Within DFT (PBEsol), HfTi₃Al₂C₂ (P3m1) is found to have an electronic DOS in a window of about ±0.2 eV centered on the Fermi energy of 0.338 states/eV per atom, a shear modulus (VRH average) of 115.5 GPa, an E_VRH of 273.0 GPa, a c11 of 309.9 GPa, a c12 of 65.16 GPa and a c13 of 66.43 GPa. Within DFT (PBE), ScPt (Cmcm) is found to have a magnetic moment of 0.00 μB/atom. Ag₃Au (Fm3̄m) was studied in PET-OMAD-S (machine-learned potential), where its ΔHf equals 0.00 eV atom⁻¹. Within r²SCAN+U, CsKVF7 (Cmme) (remark: the crystal is unstable) is found to have a reaction energy for F₂ evolution of 1.83 eV per molecule. Within r2SCAN meta-GGA, CsPbH3 (Pm-3m) is found to have a calculated density of 5.72 g cm⁻³, an energy relative to the most stable decomposition products of 190 meV per atom and a cohesive energy per atom of 2.07 eV atom⁻¹. Na₂Sr(O₂)₂ (I4̄2d) was studied in r2SCAN meta-GGA, where its ΔHf equals -1.51 eV atom⁻¹. Within DFT (PBEsol), an ultrathin sheet of germanium monotelluride (in-plane strain: -0.5%, biaxial) is found to have a theoretical electronic band gap of 0.51 eV. Within r²SCAN+rVV10, K₂PtBi₂ (Cmcm) is found to have a calculated density of 6.94 g cm⁻³ and a cohesive energy per atom of 3.03 eV atom⁻¹. TaTcTe4 (Pmmn) was studied in r²SCAN+rVV10, where its cell volume per atom equals 26.1 Å^3/atom. AgClF (Cmmm) was studied in r2SCAN meta-GGA, where its calculated density equals 4.68 g cm⁻³, its energy relative to the most stable decomposition products equals 38 meV per atom, its cohesive energy per atom equals 2.57 eV atom⁻¹ and its DOS at EF equals 0.40 per eV per atom. LiPtAl₂ (Fm3̄m) was studied in r2SCAN meta-GGA, where its electronic DOS in a window of about ±0.2 eV centered on the Fermi energy equals 0.227 states/eV per atom and its mean carrier speed at the Fermi energy equals 10.51 10⁵ m/s. chromium dibromide (P4₂/mnm) was studied in r²SCAN+rVV10, where its cell volume per atom equals 27.0 Å^3/atom. Within r²SCAN+rVV10, Tl₄HgTe₂Se (Iba2) is found to have a calculated density of 8.97 g cm⁻³ and a cohesive energy per atom of 2.54 eV atom⁻¹. TiNbC₂ (P3̄m1) was studied in DFT (PBE), where its electronic DOS in a window of about ±0.2 eV centered on the Fermi energy equals 0.361 states/eV per atom and its mean carrier speed at the Fermi energy equals 4.791 10⁵ m/s. K₂NiPtF₆ (Fm3̄m) was studied in DFT (PBE), where its cell volume per atom equals 15.1 Å^3/atom. In the lab, Ta5Si3 (I4/mcm) shows a volume of 15.76 Å³/atom (diffraction). Within r²SCAN+rVV10, alpha-Ta5Si3 (I4/mcm) is found to have a cell volume per atom of 15.7 Å^3/atom. Within SevenNet-0 (machine-learned potential), RhCo₂ (P3̄m1) is found to have a c44 of 52.88 GPa, a Poisson's ratio (Voigt–Reuss–Hill average) of 0.356, a polycrystalline longitudinal sound velocity of 5.473 km/s, a shear sound speed (polycrystalline) of 2.587 km/s and an elastic Debye temperature θD of 378.8 K. TiTaC₂ (P4/mmm) was studied in DFT-LDA, where its cell volume per atom equals 10.2 Å^3/atom. Within r2SCAN meta-GGA, SrPt₂Zn₂ (I4/mmm) (treated as non-magnetic) is found to have a shear modulus G of 28 GPa and a Young modulus of 76 GPa. Within r2SCAN meta-GGA, Sb₃AlP₄ (P4̄m2) is found to have a cell volume per atom of 25.9 Å^3/atom. Within r2SCAN meta-GGA, NaAlSi3O8 (P-4) is found to have a magnetic moment of 0.00 μB/atom. YGaGeO₅ (Pbam) was studied in an optimally tuned hybrid with spin-orbit coupling, where its theoretical electronic band gap equals 6.26 eV. When BN (F-43m) is measured, the band gap is 6.3 eV (zincblende, single crystal, indirect, band edge emission). Within DFT (PBE), boron nitride (F4̄3m) is found to have a theoretical electronic band gap of 4.54 eV. Ti₂InC (P6₃/mmc) (at p = 10 GPa) was studied in PET-OMAD-S (machine-learned potential), where its cell volume per atom equals 13.7 Å^3/atom.